DFT results

With r²SCAN, we obtain for Cu2SiO4 (space group I-42d) (-0.8% (001) biaxial strain) a softest optical mode frequency at q = 0 (negative if unstable) of 60.17 cm^-1.
Calculations on AuCr3O8 (space group C2/m) with r2SCAN + spin-orbit coupling yield a magneto-crystalline anisotropy energy density K_MCA of 0.067 MJ/m³ and a magnetic anisotropy energy (MAE) of 0.076 meV per magnetic atom.
Calculations on NH4BAsO4F (space group Cc) with r²SCAN (remark: signs depend on the cell's orientation) yield a SHG tensor component d12 of 1.30 pm/V, a SHG tensor component d32 of -0.80 pm/V, a SHG tensor component d13 of -0.74 pm/V, a SHG tensor component d31 of -0.56 pm/V, a SHG tensor component d11 of 0.48 pm/V and a SHG tensor component d33 of -0.26 pm/V.
With r²SCAN, we obtain for 6H-BaRuO3 (space group P63/mmc) a net spin moment of 0.40 μB per atom. In experiments on BaRuO3 (3C cubic perovskite, Pm-3m), the saturation moment per atom is 0.16 μB.
Calculations on Tl2CeCu2Se4 (space group C2/m) with r2SCAN+rVV10 shifted to the HSE06 gap yield a refractive index extrapolated to infinite wavelength of 3.09, an optical dielectric constant of 9.57, a real refractive index (589 nm) of 3.77, a long-wavelength Δn of 0.300, a birefringence at 589 nm of 0.523 and an E_onset (direct absorption, α = 1/μm) of 1.43 eV.
With r²SCAN, we obtain for La6Rh2IrN (space group R3) an interband imaginary permittivity ε″ at 0.5 eV of 63, an interband imaginary permittivity ε″ at 0.75 eV of 41, an interband imaginary permittivity ε″ at 1 eV of 28, an interband imaginary permittivity ε″ at 1.25 eV of 20, an interband imaginary permittivity ε″ at 1.5 eV of 18 and an interband imaginary permittivity ε″ at 2 eV of 15.
With r²SCAN, we obtain for wurtz-stannite Li2CdSiS4 an effective e33 along the optimum direction of 0.35 C/m2, a maximum longitudinal piezoelectric coefficient d33* of 6.8 pC/N, a maximum shear piezoelectric charge constant of 11.6 pC/N, a magnitude of dh of 0.8 pC/N, a maximum longitudinal piezoelectric voltage coefficient of 96.3 mV m/N and a largest squared electromechanical coupling coefficient for thickness vibration of 2.2 %.
With r2SCAN+U, we obtain for Al4Cr2O9(0001) surface (space group P-3c1) (Al termination above 3 O) a surface energy per unit area of 1.83 J m⁻².
With PET-OMat-S+D3(BJ) (machine-learned potential), we obtain for a sheet of TeSe2 (space group R-3m) (1-layer slab) a cleavage energy Ecl of 0.34 J m⁻².
With r²SCAN, we obtain for Mg3Ag7Ga2 (space group I4/mmm) an average volume per atom of 17.3 Å³ per atom.
Calculations on MgHfCoPt (space group F-43m) with r²SCAN yield a calculated band gap with SOC of 0.00 eV.
Calculations on La4PtSe3 (space group Cmmm) with PET-OMAD-S (machine-learned potential) yield an E_form of -1.72 eV per atom.
With HSE06, we obtain for TaVP2O10 (space group P4mm) (at a pressure of 6 GPa) an average volume per atom of 11.1 Å³ per atom.
Calculations on Hf5Ge3B (space group P63/mcm) with r²SCAN yield an average volume per atom of 17.2 Å³ per atom.
Calculations on Ag4GeO5 (space group I4) with r²SCAN yield a r2SCAN Eg w/o SOC of 0.16 eV.
Calculations on LaMg4Pt2 (space group P4_2/mnm) with r²SCAN yield an electric field gradient Vzz at La of 3.63 ×10²¹ V/m², a magnitude of the La quadrupole coupling constant of 18.1 MHz, a highest-frequency La NQR line of 3.83 MHz, an electric field gradient Vzz at Mg of 1.81 ×10²¹ V/m² and a Mg-site field-gradient asymmetry parameter of 0.45.